compound & symmetry & functional & mean linear thermal expansion coefficient at 300 K [10⁻⁶/K] & mean Grüneisen parameter at 300 K & heat capacity at constant pressure at 300 K [J/(mol K)] & entropy at 298.15 K [J/(mol K)] & measured \\
\hline
rock-salt potassium chloride (KCl) & - & PBEsol & 37.49 & 1.588 & 51.14 & 82.82 & linear thermal expansion coefficient 38 10⁻⁶/K (from volume expansion, one third of beta), Grüneisen parameter 1.6 (298 K, thermal expansion), heat capacity 51.3 J/(mol K) (298.15 K, evaluated compilation), standard entropy 82.59 J/(mol K) (298.15 K) \\
NaCl-type zirconium monoboride (ZrB) & - & PET-OMAD-S (machine-learned potential) & 7.523 & 1.339 & 40.06 & 39.44 & - \\
B2 RhAl & Pm-3m & LDA & 8.299 & 1.966 & 45.22 & 49.40 & - \\
zinc-blende indium antimonide (InSb) & - & PBEsol & 5.142 & 0.569 & 48.50 & 88.94 & linear thermal expansion coefficient 4.7 10⁻⁶/K (sphalerite, 300 K), Grüneisen parameter 0.8, heat capacity 11.82 cal/(mol K) (298 K), standard entropy 86.2 J/(mol K) (298.15 K) \\
Li4Mg3ZnAs4 & P-43m & PET-OMAD-S (machine-learned potential) & 17.32 & 1.239 & 274.8 & 334.9 & - \\
cubic indium arsenide (InAs) & F$\bar{4}$3m, no. 216 & PBEsol & 5.011 & 0.597 & 47.70 & 78.30 & linear thermal expansion coefficient 5.3 10⁻⁶/K (298 K), Grüneisen parameter 0.57 (high-temperature value, thermal expansion), heat capacity 48 J/(mol K) (cubic, 273 K), standard entropy 17.85 cal/(mol K) (298 K) \\
In3GaSb4 & P-43m & PET-OMAD-S (machine-learned potential) & 6.459 & 0.684 & 193.60 & 344.80 & - \\
YCu & Pm$\bar{3}$m, no. 221 & PBEsol & 12.95 & 1.467 & 50.36 & 86.12 & - \\
rock-salt RbBr & Fm-3m & PBE & 43.80 & 1.650 & 52.68 & 111.50 & linear thermal expansion coefficient 36.9 10⁻⁶/K (NaCl structure, 300 K, X-ray), Grüneisen parameter 1.47 (300 K), heat capacity 52.8 J/(mol K) (fcc, 298 K), standard entropy 26 cal/(mol K) (NaCl type, 298 K) \\
B2 MgTl & Pm$\bar{3}$m, no. 221 & LDA & 28.05 & 2.079 & 51.72 & 96.24 & - \\
Pt$_{4}$TeS$_{3}$ & I$\bar{4}$2m, no. 121 & PBEsol & 2.552 & 0.482 & 179.68 & 257.52 & - \\
Y$_{4}$Bi$_{3}$As & Pm$\bar{3}$m, no. 221 & PET-OMAD-S (machine-learned potential) & 12.93 & 1.741 & 198.00 & 342.24 & - \\
CsCl-type RuTi & - & PET-OMAD-S (machine-learned potential) & 7.759 & 1.787 & 46.16 & 53.68 & - \\
K$_{2}$HF & P4/mmm, no. 123 & PBE & 40.07 & 1.511 & 88.76 & 121.88 & - \\
Cs$_{3}$RbCl$_{4}$ & Pm$\bar{3}$m, no. 221 & PBEsol & 38.14 & 1.687 & 208.08 & 413.92 & - \\
HfCo$_{2}$Si$_{2}$ & I4/mmm, no. 139 & PET-OMAD-S (machine-learned potential) & 8.295 & 1.728 & 107.50 & 120.45 & - \\